Calculated properties

We ran r2SCAN on rhombohedral Rb2NaH3SeO6 (space group R3, #146) (nonmagnetic calculation) and found that its calculated minimum direct band gap is 1.98 eV.
We ran r2SCAN + SOC on LaAlSe3 (space group C2/m) and found that its spin-orbit-induced spin splitting in the valence band is 0.00 meV, its valence-band linear Rashba/Dresselhaus spin-splitting coefficient is 0.00 eV Å, its CB spin splitting is 0.00 meV and its conduction-band spin-splitting coefficient α is 0.00 eV Å.
We ran r2SCAN on rhombohedral CaGa2As2O7 (space group R32, #155) and found that its electron Fröhlich coupling constant is 5.36, its electron polaron binding energy is 276 meV and its average LO phonon energy is 47 meV.
We ran r2SCAN+rVV10 on andradite garnet Ca3Fe2Si3O12 and found that its site-resolved spin magnetic moment of Fe is 3.98 Bohr magnetons.
We ran r2SCAN on trigonal BaZrTeO6 (space group P-31c, #163) and found that its modulus of the oxygen nuclear quadrupole coupling e²Qq/h is 6.10 MHz and its highest zero-field quadrupole resonance frequency of the O nuclei is 1.82 MHz.
We ran r2SCAN+rVV10 on monoclinic C2H10AlN (space group P21/c, #14) and found that its ΔHf is -0.16 eV per atom.
When triclinic Ba2BiIrO6 (barium bismuth iridium oxide) (space group P-1, #2) is calculated with r2SCAN (remark: has imaginary modes; without LO-TO splitting), the highest phonon wavenumber at q = 0 (without LO–TO splitting) is 691 cm⁻¹.
We ran r2SCAN on tetragonal Ni5GaSi (nickel gallium silicide) (space group P4/mmm, #123) (remark: metallic, and in good metals electrons carry most of the heat) and found that its B/G is 2.72, its compressional wave velocity is 6.03 km s⁻¹, its shear sound velocity is 2.99 km s⁻¹, its mean sound velocity vm is 3.36 km s⁻¹, its Debye temp. is 443 K and its κ_min is 1.3 W/m·K.
When tetragonal ZrTi5W2Zn4 intermetallic (space group I4/mmm, #139) is calculated with AM05 (remark: doubtful: it includes the strain energy of another functional's geometry), the ΔHf is -0.17 eV per atom.
When orthorhombic Sr2InGeSe5 (space group Cmc21, #36) is calculated with r2SCAN+rVV10, the modulus of the germanium nuclear quadrupole coupling e²Qq/h is 29.0 MHz and the highest zero-field quadrupole resonance frequency of the Ge nuclei is 4.74 MHz.
In experiments on AgAlS2 (chalcopyrite, I-42d), the refractive index is 2.3. When AgAlS2 (space group P-4m2) is calculated with PBEsol, the softest optical mode frequency at q = 0 (negative if unstable) is 64.70 cm⁻¹, the one-third of the trace of the high-frequency dielectric tensor is 6.137, the isotropically averaged refractive index n(λ → ∞) is 2.477 and the signed birefringence (nε − nω) is 0.134.
We ran r2SCAN on the 119Sn Mössbauer parameters of tetragonal La2Pd4InSn3 intermetallic (space group P-4m2, #115) and found that its average isomer shift relative to CaSnO3 or SnO2 is 1.71 mm/s.
When Bi4O3(BO3)2 (P21/c) is measured, the band gap is 3.02 eV. When monoclinic Bi4O3(BO3)2 (space group P21/c, #14) is calculated with HSE06, corrected for spin-orbit coupling, the calculated minimum direct band gap is 3.63 eV.
When Ag3Al5 (space group P-6m2) is calculated with PBEsol, the bulk modulus B is 97 GPa.
In experiments on NaI (Fm-3m), the volume is 33.90 Å³/atom (diffraction). We ran LDA on cubic NaI (sodium iodide) (space group Fm-3m, #225) and found that its volume per atom is 30.7 A^3/atom.
We ran r2SCAN+U on monoclinic LiCdCoF6 (lithium cadmium cobalt fluoride) (space group C2/c, #15) and found that its dNN(Co–F) is 1.90 angstrom, its dNN(Li–F) is 1.98 angstrom and its dNN(Cd–F) is 2.22 angstrom.